Calculated properties

Eu₂BrF₃ (P3̄m1, trigonal) | r2SCAN (remark: the magnetic order is undecided) | total magnetic moment per atom 2.3 μB per atom
KTlTe₂ (P6̄m2, hexagonal), gap: own, wavelength: 2000, thickness: 500 | r2SCAN+rVV10 | computed absorption onset relative to the band gap 1.15 eV | computed Kane energy EP of the lowest direct interband transition 0.00 eV | variation of the optical absorption onset with polarisation 1.16 eV | α(2000 nm) 0.00 per μm | maximum theoretical power conversion efficiency (PCE) of a solar absorber layer 500 nm thick 1.5 %
tetragonal CoSe | r2SCAN | density 5.92 g/cm³ | E_coh per atom 3.84 eV/atom | DOS at the Fermi level 0.775 per eV per atom [experimental value: CoSe (P63/mmc): cohesive energy = 721 kJ/mol (heats of formation); CoSe (hexagonal, P63/mmc): density = 7.65 g/cm³ (298 K)]
w-BN (P6₃mc, hexagonal), +2% biaxial strain in the (10-10) plane | revPBE+D3(BJ) | computed Eg 5.2 eV [experimental value: unstrained BN (hexagonal, P63/mmc): band gap = 6.4 eV (approximate)]
tetra-auricupride (AuCu), +1.5% biaxial strain in the (001) plane, other dimensions held | RPBE | computed Eg 0.0 eV
AuSiAs (Cc) | optB86b-vdW | cell volume per atom 21 A^3/atom
Na₃MnRhO₃F₂ (P3m1, trigonal) | r2SCAN+U | energy gain of the lowest magnetic state found (collinear or noncollinear) over the trial's own order 15.3 meV per magnetic atom | non-collinear energy gain ΔE at fixed cell and atomic positions 20.3 meV per magnetic atom | angle between the nearest non-collinear spins 120 degrees | noncollinear (NCL) energy gain ΔE vs. the lowest collinear (CL) state 15.3 meV per magnetic atom | energy gain of noncoplanar order over the lowest coplanar or collinear state 0.0 meV per magnetic atom | EFM − E_min (minimum over collinear and non-collinear orders) 170 meV per magnetic atom
ZnBeS₂ (I4̄2d, tetragonal), temperature: 300, bands: hse06, carriers: holes, doping: 19 | derived from HSE06 and from r2SCAN's bands fitted to HSE06's (with spin-orbit coupling) | computed energy gap including spin-orbit interaction 4.12 eV
Li3Be2I7 (C2) | r2SCAN+rVV10 | enthalpy of formation -1.0 eV/atom
LiCl₃ (C2/m, monoclinic) | DD-r2SCANH | DD-r2SCANH minimum direct gap minus fundamental gap 0.13 eV
Cs₃CuTiS₄ (P2/c, monoclinic) | r2SCAN | density 3.39 g/cm³ | ΔE vs. competing phases 1 meV per atom | E_coh per atom 3.90 eV/atom
AgAl (P3̄m1, trigonal) | PBEsol | intrinsic resistivity at 300 K 8 uOhm cm
MgPdF₆ (P1̄, triclinic) | r2SCAN+rVV10 | bulk modulus K 36 GPa
La₈Pt₇ (R3̄, rhombohedral), no spin | r2SCAN | computed Eg 0.0 eV
TlMnTe2 (R3m) | r2SCAN | computed Eg 0.0 eV
K₂Na₂PdH₄ (Cmcm, orthorhombic) | r2SCAN+rVV10 | density 2.47 g/cm³ | ΔE vs. competing phases 41 meV per atom | E_coh per atom 2.25 eV/atom
Bi2O2(CN2) (Fmmm) | r2SCAN | cell volume per atom 15 A^3/atom
moganite (SiO₂), (001) surface plane, 10.3 Å film | HSE06@PBE | computed Eg^dir 3.966 eV [experimental value: bulk SiO2 (P42/mnm): optical gap = 8.75 eV (single crystal, 290 K, optical absorption threshold)]
Sr₂Ni₂GeP (Pnma, orthorhombic) | r2SCAN+rVV10 | density 5.19 g/cm³ | E_coh per atom 4.14 eV/atom | DOS at the Fermi level 0.597 per eV per atom
Nd₂Ti₂O₇ (P1̄, triclinic) | r2SCAN (remark: 4f moments left out) | total magnetic moment per atom 0.0 μB per atom
YFeBr (P-3m1) | r2SCAN+rVV10 (remark: the magnetic order is undecided) | total magnetic moment per atom 0.4 μB per atom
CaCrS₄ (I4₁/amd, tetragonal) | PET-OMAD-S (machine-learned potential) | lowest zone-centre optic mode frequency (negative when imaginary) -44.97 1/cm
KTcS₄ (I4₁/a, tetragonal) | PBEsol | lowest zone-centre optic mode frequency (negative when imaginary) -33.13 1/cm
Zn₂SiTe₄ (I4̄, tetragonal) | HSEsol | computed direct gap Eg^dir 1.79 eV | computed energy gap including spin-orbit interaction 1.28 eV | density 5.55 g/cm³ | ΔE vs. competing phases 17 meV per atom